First-principles data

Task: estimate the vdW-DF2 result for Al4Ag3Ni5Ti4 (No. 215).
Answer: atomic volume 15.2 A^3/atom

Task: estimate the r2SCAN result for CuNiCoSi (No. 216).
Answer: atomic volume 10.8 A^3/atom

Task: estimate the PBEsol result for Al2Co3Si (No. 123) (no spin).
Answer: atomic volume 11.0 A^3/atom

Task: estimate the MACE-MPA-0+D3(BJ) (machine-learned potential) result for Ga3InTe3S (No. 156) (at 2 GPa).
Answer: atomic volume 27.4 A^3/atom

Task: estimate the MS-B86bl result for Zr2As2TeSe (No. 44).
Answer: atomic volume 21.7 A^3/atom

Q: What does r2SCAN+D3(BJ) give for CH3N3O2Se (No. 2) (at 2 GPa)?
A: The atomic volume is 10.6 A^3/atom.

Task: estimate the HSE06 result for ZrHfB4 (No. 191) (-3% biaxial strain in the (10-10) plane).
Answer: atomic volume 9.5 A^3/atom

Task: estimate the rev-vdW-DF2 result for HoO4N (No. 39).
Answer: atomic volume 12.3 A^3/atom

Task: estimate the r2SCAN+U+rVV10 result for FeCa3Cl8 (No. 21).
Answer: atomic volume 27.6 A^3/atom

Q: What does MACE-MPA-0 (machine-learned potential) give for RuTiBa4O8 (No. 65) (-1% uniaxial strain along [010])?
A: The atomic volume is 15.8 A^3/atom.

Task: estimate the PET-OMat-S (machine-learned potential) result for AlNb4 (No. 69).
Answer: atomic volume 17.8 A^3/atom

Task: estimate the r2SCAN result for Ga10Mg2Ca (No. 69).
Answer: atomic volume 19.4 A^3/atom

Task: estimate the vdW-DF2 result for chromium(II) chloride (No. 58).
Answer: atomic volume 24.7 A^3/atom
As measured, CrCl2 (Pnnm) has a volume of 23.00 Å³/atom (diffraction).

Q: What does r2SCAN give for Rh4Dy3Ge13 (No. 223)?
A: The atomic volume is 17.9 A^3/atom.

Q: What does r2SCAN give for BiPt9Zr2 (No. 123)?
A: The atomic volume is 16.8 A^3/atom.

Task: estimate the r2SCAN+rVV10 result for CuTiTeO5 (P212121).
Answer: atomic volume 12.0 A^3/atom

Task: estimate the r2SCAN result for Zn3Cu2Ti3 (No. 71).
Answer: atomic volume 14.3 A^3/atom

Task: estimate the r2SCAN+rVV10 result for PdCs6Sb2 (No. 166).
Answer: atomic volume 44.2 A^3/atom

Task: estimate the MS1 result for YZrZn2 (P4/mmm).
Answer: atomic volume 20.3 A^3/atom

Q: What does rev-vdW-DF2 give for NiRhMo6 (No. 200)?
A: The atomic volume is 14.8 A^3/atom.

Task: estimate the r2SCAN result for La5Mg4Cu (P4/mmm).
Answer: atomic volume 30.0 A^3/atom

Task: estimate the r2SCAN+rVV10 result for Fe2FrS3 (No. 63).
Answer: atomic volume 25.7 A^3/atom

Q: What does r2SCAN give for iron tetraphosphide (No. 15)?
A: The atomic volume is 14.5 A^3/atom.
As measured, FeP4 (C2221) has a volume of 14.13 Å³/atom (diffraction).

Task: estimate the r2SCAN result for Fe5Co3 (Im-3m).
Answer: atomic volume 11.4 A^3/atom